[r²SCAN+U] FeO (space group I-4m2): average volume per atom = 12.0 A^3/atom [measured: FeO (R-3m): volume 10.07 Å³/atom (8 K, diffraction)]
[r²SCAN+rVV10] V₃MoS₈ (space group Cm): saturation magnetic polarisation J_s = 0.14 T, spin polarization P at the Fermi energy = -11 %
[r²SCAN shifted to the HSE06 gap] Nd₄PdO₇ (space group P1̄): n_∞ = 2.14, high-frequency dielectric constant = 4.59, n(589 nm) = 2.23, long-wavelength refractive-index anisotropy = 0.217, 589 nm birefringence = 0.306, V_d = 14
[r2SCAN meta-GGA] ordered Si₀.₅Ge₀.₅S₂ (space group Pc), (2+2) SL (remark: doubtful): orientationally averaged effective hole mass (harmonic average) = 1.275 m_e
[r2SCAN meta-GGA] LaRhCuSn₂ (space group P2₁/m): La 5d orbital occupancy per atom = 2.1, lanthanum 5d band centre (filled states only, Fermi level at zero) = -2.23 eV, La 4f orbital occupancy per atom = 0.2, lanthanum 4f band centre (filled states only, Fermi level at zero) = -1.52 eV, Rh 4d orbital occupancy per atom = 8.5, rhodium 4d band centre (filled states only, Fermi level at zero) = -2.36 eV
[MS2] TaO₂ (space group Fm3̄m) (remark: doubtful: it includes the strain energy of another functional's geometry): energy relative to the rutile phase = 258.1 meV/atom
[revPBE] CsVO₃ (space group Pbcm) (remark: it relaxed far from the starting structure): cell parameter a = 6.222 angstrom, b-axis length = 14.885 angstrom, unit cell dimension c = 5.764 angstrom [measured: a = 5.393, b = 12.249, c = 5.786 Å (diffraction, on the paper's own axes)]
[r2SCAN meta-GGA] YTiSi (space group Pnma): net magnetization = 0.63 μB per atom
[HSE06 hybrid DFT] Ba₅In₄Te₄S₇ (space group Imm2): E_f = -1.49 eV per atom
[r2SCAN meta-GGA] GaSiO₂(BO₃) (space group P2₁/c): E_f = -2.50 eV per atom
[PBE0] CaNb₂O₄ (space group Pbcm): average volume per atom = 12.5 A^3/atom [measured: volume 12.55 Å³/atom (diffraction)]
[r2SCAN meta-GGA] Y₄ZnC₂Bi (space group P6̄m2): G = 43.3 GPa, Young's modulus of elasticity = 110 GPa, transverse contraction ratio = 0.26, crystal density = 6.18 g cm⁻³, bulk modulus of elasticity = 77.2 GPa, universal anisotropy factor A_U = 0.07
[r2SCAN meta-GGA] CdTcO₄ (space group C2/c): E_f = -1.47 eV per atom
[r2SCAN meta-GGA] Sc₄AsPSe₂ (space group P2/m): real part of the dielectric function at 633 nm = 5.6, imaginary part of the dielectric constant at a wavelength of 633 nm = 5.3
[r2SCAN meta-GGA] Sr2PdRhO6 (space group C2/m): net magnetization = 0.00 μB per atom
[r2SCAN meta-GGA] Ni₃AgIn₄ (space group P4/mmm), P4/mmm ordered phase, 33% dissimilar pairs: crystal density = 9.479 g cm⁻³, average distance from each atom to its closest neighbor = 2.720 angstrom